{"compound": "Hf2Ru3Sb2", "space_group": "R3m", "method": "DFT (PBE)", "volume [Å^3/atom]": 18}
{"compound": "L12 TiPd₃", "space_group": "#221", "method": "DFT-LDA", "volume [Å^3/atom]": 14, "lab value": "volume = 13.94 Å³/atom (diffraction)"}